First-principles data

At the BEEF-vdW level, carbon dioxide (P4₂/mnm, tetragonal) (under an applied pressure of 4 GPa) shows a calculated minimum direct band gap of 7.300 eV.
At the hybrid DFT (HSE06) level, Rb2SnMg2Te4 (C2/m) shows a calculated minimum direct band gap of 1.880 eV and a reciprocal of the direction-averaged inverse hole effective mass of 0.633 m_0.
Measurements on ZnTe (F-43m) find a band gap of 2.39 eV (2 K). According to r²SCAN+D3(BJ)-ATM, ZnTe (F-43m) has a calculated minimum direct band gap of 1.861 eV.
According to SCAN, In₆S₂OSe₆ (Imm2, orthorhombic) has a calculated minimum direct band gap of 1.408 eV.
At the GW (G₀W₀@r²SCAN) level, MoSTe (R3m, rhombohedral) (under biaxial strain of +2% in the (0001) plane) shows a calculated minimum direct band gap of 1.619 eV.
According to B1WC, C₉Fe₃O₉Te₂ (P1̄, triclinic) (under an applied pressure of 1.5 GPa) has a calculated minimum direct band gap of 2.820 eV.
According to hybrid DFT (HSE06), Sr2ZrPdO6 (Fm-3m) has a calculated minimum direct band gap of 3.167 eV.
According to DFT (PBEsol), Ga₄SnSb₂Te (I4̄2m, tetragonal) (under an applied pressure of 8 GPa) has a calculated minimum direct band gap of 0.723 eV.
According to TPSSh, Sr₂AgAs (R3̄m, rhombohedral) has a calculated minimum direct band gap of 1.003 eV.
According to BLYP+D3(BJ), hexagonal mercury oxide (under biaxial strain of +3% in the (112̄0) plane) has a calculated minimum direct band gap of 1.444 eV.
At the DFT (r2SCAN) level, Ba2CdWO6 (I4/m) (at 6 GPa) shows a calculated minimum direct band gap of 3.787 eV.
At the TPSS level, Al₂BP₂As(112̄0) surface (P3m1, trigonal) (film 3.7 angstroms in thickness) shows a calculated minimum direct band gap of 1.801 eV.
At the DFT (PBEsol) level, CuBiZrS₄ (Imma, orthorhombic) (under an applied pressure of 0.5 GPa) (remark: doubtful: the gap is so narrow that the bands may be crossed or inverted) shows a calculated minimum direct band gap of 0.262 eV.
At the WC level, BeGaAlSe₄ (I4̄, tetragonal) (under biaxial strain of -1.6% in the (001) plane) shows a calculated minimum direct band gap of 1.819 eV.
In experiments on unstrained GaAs (zincblende, F-43m), the band gap is 1.42 eV (300 K, spectroscopic ellipsometry). According to N12-SX, zinc blende gallium(III) arsenide (F4̄3m, cubic) (+6.75% [001]/[110] shear strain) has a calculated minimum direct band gap of 1.049 eV, an E_strained − E_unstrained of 20.14 meV per atom and a shear stress σs of 4.174 GPa.
According to hybrid DFT (HSE06), Sc₂SSe₂ (C2/m, monoclinic) has a calculated minimum direct band gap of 2.366 eV.
According to hybrid DFT (HSE06), Ba₂CN₂F₂ (P3̄m1, trigonal) has a calculated minimum direct band gap of 4.786 eV.
According to DFT (r2SCAN), KSeO2F (P21/m) has a calculated minimum direct band gap of 3.770 eV.
At the DD-r²SCANH+SOC level, La₂SeF₂Cl₂ (R3̄m, rhombohedral) shows a calculated minimum direct band gap of 4.533 eV.
According to DFT (r2SCAN), Pb₇Se₃Te₄ (R3̄m, rhombohedral) (+1.6% strain applied along the [0001] axis) has a calculated minimum direct band gap of 0.922 eV.
At the hybrid DFT (HSE06) level, InGa2As3 (C222) shows a calculated minimum direct band gap of 0.835 eV.
According to WC, Sc₃Y₂Ga₂N₇ (R3m, rhombohedral) (fixed Sc₃In₂Ga₂N₇ cell) has a calculated minimum direct band gap of 0.881 eV.
According to hybrid DFT (HSE06), Yb2CN2Cl2 (C2/m) (remark: 4f levels left out) has a calculated minimum direct band gap of 6.286 eV and a reciprocal of the direction-averaged inverse hole effective mass of 1.341 m_0.
At the DFT (PBEsol) level, K₂PdBr₃Cl (Amm2, orthorhombic) shows a calculated minimum direct band gap of 1.196 eV.